Calculated properties

Compound  Symmetry  Case  experiment  Functional  Result
KYbMn2O6  Cmmm  -  -  DFT-r2SCAN  largest atomic magnetic moment 2.36 μB; saturation magnetic polarisation Js 0.00 T
InAlB4N6  #8  -  -  PET-MAD-S 1.6 (machine-learned potential)  bulk modulus K 175 GPa
MnFeB2  P21/m  +1% biaxial strain in the (001) plane  -  LAK  near-Fermi-level density of states (DOS, window half-width ≈ 0.2 eV) 0.386 states/eV per atom; electron spin polarization in an energy window around EF 0.44 %; maximum local spin moment 2.416 μB
RbNaSnF6  Pbcn  -  -  r²SCAN+rVV10  net magnetic moment μ 0.0 Bohr magnetons per atom
GaTlAs2  #26  temperature: 300, doping: 20  -  scattering in proportion to the density of states in r²SCAN with spin-orbit coupling  Seebeck coefficient at 300 K and an electron concentration of 10²⁰ cm⁻³ with a scattering rate proportional to the density of states 12 μV/K; p-type Seebeck coefficient S (10²⁰ cm⁻³, 300 K, DOS-proportional scattering) 17 μV/K
KCN  #166  -  KCN (Fm-3m): formation enthalpy = -112.5 kJ/mol (298 K)  DFT-r2SCAN  heat of formation -0.3 eV atom⁻¹
As2Te  #164  spin polarization neglected  -  r²SCAN+D4  heat of formation 0.1 eV atom⁻¹
B2 AlIr  -  -1% isotropic strain within the (001) plane  unstrained AlIr (Pm-3m): density = 13.709 g/cm³ (X-ray)  DFT-PBEsol  theoretical density 13.70 g cm⁻³; nearest-neighbor distance averaged over all atoms 2.584 Å; min. Ir–1NN distance 2.584 Å; largest Ir–ligand distance in the first coordination shell 2.584 Å; lattice strain Δd/d0 of the (001) planes 1.447 %
Mg2Lu3Ge3  #193  -  -  DFT-r2SCAN  calculated bandgap energy 0.0 eV
MoTiTa  #156  -  -  DFT-PBEsol  ρ(300 K) 26 μΩ·cm
LaTeI  #59  -  -  r²SCAN+D4  theoretical density 4.96 g cm⁻³; decomposition energy (negative if stable) 56 meV per atom
AuBiBr6  #15  -  AuBiBr6 (P-1): volume = 31.30 Å³/atom (diffraction)  r²SCAN+D4  volume 35 A^3/atom
InBiCs2Cl6  #12  -  -  HSEsol  calculated bandgap energy 2.2 eV
Al2MgO4 spinel  #227  -4.5% isotropic strain within the (001) plane  unstrained Al2MgO4 (spinel, Fd-3m): thermal conductivity = 14.6 W/(m K) (300 K), thermal conductivity = 0.15 W/(cm K), or 15 W/(m K) (single crystal, 298 K)  DFT-PBEsol  lowest optical phonon frequency at Γ (imaginary shown as negative) 238.3 1/cm; κl,avg (300 K) 34.29 W m-1 K-1; κ_lat ⊥ c at 300 K 35.51 W m-1 K-1; lattice thermal conductivity κL along c at 300 K 31.86 W m-1 K-1; direction-averaged lattice contribution to the thermal conductivity at 300 K with every element isotopically pure 34.70 W m-1 K-1
ordered W0.5Mo0.5Te2  #8  sheet, 1L nanosheet  -  vdW-DF-cx  hole eff. mass (directional harmonic avg.) 0.539 mₑ
AlBa2GeF2  #194  -  -  r²SCAN+rVV10  theoretical density 4.77 g cm⁻³; decomposition energy (negative if stable) 85 meV per atom; cohesive energy 4.66 eV atom⁻¹; electronic density of states at the Fermi level N(EF) 0.22 per eV per atom